- rock-salt NaCl (space group Fm-3m), at 6 GPa: LDA cell volume per atom 17.9 Å3/atom [measured: NaCl (Fm-3m) at ambient pressure: volume = 21.99 Å³/atom (293 K, diffraction)]
- Fe4O5 (space group Cmcm): r²SCAN+U cell volume per atom 10.1 Å3/atom [measured: volume = 9.94 Å³/atom (diffraction)]
- LaYS2 (space group P4/mmm): SCAN cell volume per atom 23.3 Å3/atom
- alpha-lithia, +0.75% shear, axes [001] and [110]: PBE softest optical mode frequency at q = 0 (negative if unstable) 425.8 1/cm
- KSr2I4Br (space group I4/mcm): r²SCAN+rVV10 crystallographic density D_x 4.46 g/cm3, E_compound − E_competing phases 31 meV/atom, cohesion energy 3.47 eV atom⁻¹
- Rb2LiFeF6 (space group Fm-3m): r²SCAN+U calculated minimum vertical gap between the valence and conduction bands 3.82 eV
- AlZrCSi (space group P4/mmm): MACE-MPA-0 (machine-learned potential) softest optical mode frequency at q = 0 (negative if unstable) -277.4 1/cm
- Ga2AlAs2Sb (space group Imm2), neutral vacancy on the As sublattice (VAs) (next to 4 Ga), cell size N_atoms = 30: PBE average outward displacement of the defect's nearest neighbors -0.108 angstrom, maximum atomic displacement in the host lattice 0.561 angstrom
- RbAgF6 (space group R-3): r2SCAN E_f -1.49 eV atom⁻¹
- strontium magnesium tetrafluoride (space group Cmc21): HSE06 calculated E_gap 9.12 eV
- SnIn2 (space group Fm-3m): PBEsol cell volume per atom 30.0 Å3/atom
- Rb4K2Fe2O5 (space group C2/m): PBE+U maximum local spin moment 3.650 Bohr magnetons